AuNi₂Zn in #119, lattice parameters set to AuCu₂Zn values by PBEsol+DMFT -> γ 18.368 mJ/(mol K²)
Ba₂SrIr₃O₁₂ in #8 by r2SCAN meta-GGA -> energy above the convex hull 34 meV/atom, cohesive energy per atom 5.02 eV per atom, density of states at the Fermi level 0.35 per eV per atom, bare linear specific-heat coefficient γb 14.8 mJ/(mol K²), mass density 7.54 g/cc, formation energy per atom including spin-orbit coupling -1.638 eV per atom
PrCuS2 in P21/c by r2SCAN meta-GGA -> phonon entropy at 50 K 15.6 J/(mol K), phonon entropy at 100 K 46.8 J/(mol K), phonon entropy at 200 K 98.8 J/(mol K), phonon entropy at 298 K 134.8 J/(mol K), phonon entropy at 600 K 202.0 J/(mol K), phonon entropy at 1000 K 252.4 J/(mol K)
TiTaS in #129 by PBEsol+DMFT -> γ 3.666 mJ/(mol K²)
CsNi(CN)₂Br in #139 by r2SCAN meta-GGA -> isochoric heat capacity CV at T = 50 K 51.1 J/(mol K), isochoric heat capacity CV at T = 100 K 84.0 J/(mol K), isochoric heat capacity CV at T = 200 K 120.4 J/(mol K), isochoric heat capacity CV at T = 298 K 137.2 J/(mol K), isochoric heat capacity CV at T = 600 K 154.0 J/(mol K), isochoric heat capacity CV at T = 1000 K 163.1 J/(mol K)
Ca3Ga5Al6 in Pmmn by r2SCAN meta-GGA -> energy above the convex hull 56 meV/atom, cohesive energy per atom 3.34 eV per atom, density of states at the Fermi level 0.26 per eV per atom, bare linear specific-heat coefficient γb 8.7 mJ/(mol K²), mass density 3.66 g/cc
TiAlIr2Co8 in P-4m2 by PBEsol+DMFT -> γ 191.6 mJ/(mol K²)
Mg₂AgAl₂ in #12 by r2SCAN meta-GGA -> energy above the convex hull 86 meV/atom, cohesive energy per atom 2.72 eV per atom, density of states at the Fermi level 0.30 per eV per atom, bare linear specific-heat coefficient γb 3.55 mJ/(mol K²), mass density 3.78 g/cc
In3GaN4 in Cm by r2SCAN meta-GGA -> average linear thermal expansion coefficient at 300 K 3.742 ppm/°C, mode-averaged Grüneisen parameter at T = 300 K 0.768, heat capacity Cp at 300 K 153.20 J/(mol K), absolute entropy at 298.15 K 168.96 J/(mol K)
orthorhombic erbium orthochromite (ErCrO3) by r²SCAN+U -> isochoric heat capacity CV at T = 50 K 13.0 J/(mol K), isochoric heat capacity CV at T = 100 K 34.5 J/(mol K), isochoric heat capacity CV at T = 200 K 73.0 J/(mol K), isochoric heat capacity CV at T = 298 K 94.0 J/(mol K), isochoric heat capacity CV at T = 600 K 115.5 J/(mol K), isochoric heat capacity CV at T = 1000 K 121.0 J/(mol K)
MgZr₃Ir₂NiIn₂ in #38 by PBEsol+DMFT -> γ 15.039 mJ/(mol K²)
ordered GaSb₀.₅P₀.₅ in #122 by r2SCAN meta-GGA -> isochoric heat capacity CV at T = 50 K 13.6 J/(mol K), isochoric heat capacity CV at T = 100 K 28.2 J/(mol K), isochoric heat capacity CV at T = 200 K 41.4 J/(mol K), isochoric heat capacity CV at T = 298 K 45.6 J/(mol K), isochoric heat capacity CV at T = 600 K 48.8 J/(mol K), isochoric heat capacity CV at T = 1000 K 49.4 J/(mol K)
Ca₂Au₆Al₃ in #167 by r2SCAN meta-GGA -> energy above the convex hull 0.0 meV/atom, cohesive energy per atom 3.91 eV per atom, density of states at the Fermi level 0.36 per eV per atom, bare linear specific-heat coefficient γb 9.5 mJ/(mol K²), mass density 10.31 g/cc, formation energy per atom including spin-orbit coupling -0.705 eV per atom
SrMg₆Ag₆ in #71 by r2SCAN meta-GGA -> energy above the convex hull 51 meV/atom, cohesive energy per atom 2.42 eV per atom, density of states at the Fermi level 0.42 per eV per atom, bare linear specific-heat coefficient γb 13.0 mJ/(mol K²), mass density 5.45 g/cc
C₄H₄CdN₁₀ in #60 by r²SCAN+rVV10 -> isochoric heat capacity CV at T = 50 K 36 J/(mol K), isochoric heat capacity CV at T = 100 K 84 J/(mol K), isochoric heat capacity CV at T = 200 K 152 J/(mol K), isochoric heat capacity CV at T = 298 K 207 J/(mol K), isochoric heat capacity CV at T = 600 K 325 J/(mol K), isochoric heat capacity CV at T = 1000 K 393 J/(mol K)
YRh₂B₂C in #139 by r2SCAN meta-GGA -> isochoric heat capacity CV at T = 50 K 23.4 J/(mol K), isochoric heat capacity CV at T = 100 K 56.4 J/(mol K), isochoric heat capacity CV at T = 200 K 96.6 J/(mol K), isochoric heat capacity CV at T = 298 K 116.4 J/(mol K), isochoric heat capacity CV at T = 600 K 137.4 J/(mol K), isochoric heat capacity CV at T = 1000 K 144.6 J/(mol K)
SrLa₂Al₃O₉ in #164 by r²SCAN, harmonic -> r2SCAN ratio of the top to the bottom of the first phonon gap (1 if gapless) 1, zero-point energy (r2SCAN) 66.3 meV/atom, r²SCAN-calculated S_vib at 298 K 280 J/(mol K)
MoPt₈ in #139 by r2SCAN meta-GGA -> energy above the convex hull 0.0 meV/atom, cohesive energy per atom 5.87 eV per atom, density of states at the Fermi level 0.98 per eV per atom, bare linear specific-heat coefficient γb 20.79 mJ/(mol K²), mass density 20.04 g/cc, formation energy per atom including spin-orbit coupling -0.181 eV per atom
TiSeTe in #186 by PBEsol+DMFT -> γ 4.284 mJ/(mol K²)
In in Cmce by r2SCAN meta-GGA -> energy above the convex hull 0.0 meV/atom, cohesive energy per atom 2.42 eV per atom, density of states at the Fermi level 0.22 per eV per atom, bare linear specific-heat coefficient γb 0.52 mJ/(mol K²), mass density 6.60 g/cc [expt.: In (I4/mmm): cohesive energy 58 kcal/mol (298 K), Sommerfeld coefficient 1.672 mJ/(mol K²); In (distorted ccp, I4/mmm): density 7.31 g/cm³]
amorphous (Ta₂O₅)₀.₈₄(Al₂O₃)₀.₁₆ by r²SCAN+rVV10 (remark: a learned potential made the glass) -> lattice vibrational entropy at 300 K 2.37 k_B per atom, zero-point energy (ZPE) 74.3 meV/atom
CaBe2Ge2-type LaNi₂As₂ by r2SCAN meta-GGA -> isochoric heat capacity CV at T = 50 K 39.0 J/(mol K), isochoric heat capacity CV at T = 100 K 84.5 J/(mol K), isochoric heat capacity CV at T = 200 K 112.0 J/(mol K), isochoric heat capacity CV at T = 298 K 118.5 J/(mol K), isochoric heat capacity CV at T = 600 K 123.0 J/(mol K), isochoric heat capacity CV at T = 1000 K 124.0 J/(mol K)
Cu₂HgGeSe₂S₂ in #42 by r2SCAN meta-GGA -> isochoric heat capacity CV at T = 50 K 71.2 J/(mol K), isochoric heat capacity CV at T = 100 K 128.8 J/(mol K), isochoric heat capacity CV at T = 200 K 173.6 J/(mol K), isochoric heat capacity CV at T = 298 K 187.2 J/(mol K), isochoric heat capacity CV at T = 600 K 196.0 J/(mol K), isochoric heat capacity CV at T = 1000 K 198.4 J/(mol K)
Pt₆AuZn₅ in #71 by r2SCAN meta-GGA -> energy above the convex hull 11 meV/atom, cohesive energy per atom 4.26 eV per atom, density of states at the Fermi level 0.24 per eV per atom, bare linear specific-heat coefficient γb 6.8 mJ/(mol K²), mass density 16.12 g/cc, formation energy per atom including spin-orbit coupling -0.495 eV per atom
Ta₄W₂Mo₃ in #164 by PBEsol+DMFT -> γ 11.178 mJ/(mol K²)
Bi3SbSe6 in P21/m by r²SCAN+rVV10, harmonic, at constant volume -> harmonic heat capacity CV at 298 K (r2SCAN) 243 J/(mol K)
SrCaNi₃ in #156 by r²SCAN+rVV10 -> energy above the convex hull 43 meV/atom, cohesive energy per atom 3.82 eV per atom, density of states at the Fermi level 0.66 per eV per atom, bare linear specific-heat coefficient γb 7.75 mJ/(mol K²), mass density 4.33 g/cc
Ti₅C₄N in #166 by r²SCAN, harmonic, at constant volume -> harmonic heat capacity CV at 298 K (r2SCAN) 172 J/(mol K)
WCo₂B₄ in #71 by r2SCAN meta-GGA -> energy above the convex hull 36 meV/atom, cohesive energy per atom 6.31 eV per atom, density of states at the Fermi level 0.22 per eV per atom, bare linear specific-heat coefficient γb 3.71 mJ/(mol K²), mass density 10.07 g/cc, formation energy per atom including spin-orbit coupling -0.275 eV per atom
alpha-PdBi₂ in #12 by PBEsol+SOC -> superconducting energy gap 0.093 meV, superconducting London penetration depth 65 nm, SC coherence length (ξ) 900 nm, phonon-enhanced Sommerfeld coefficient 3.8 mJ/(K² mol of formula units), N(EF) for both spins 0.36 per eV per atom, plasma frequency 3.7 eV [expt.: Sommerfeld coefficient 3.6 mJ/(mol K²) (from the heat capacity, on a single crystal)]
CoRuAl in #156 by PBEsol+DMFT -> γ 20.226 mJ/(mol K²)
CaThNb₂O₈ in #5 by r²SCAN, quasi-harmonic to first order, at constant pressure, with the electrons' part, if any -> CP (r²SCAN, T = 300 K) 236 J/(mol K)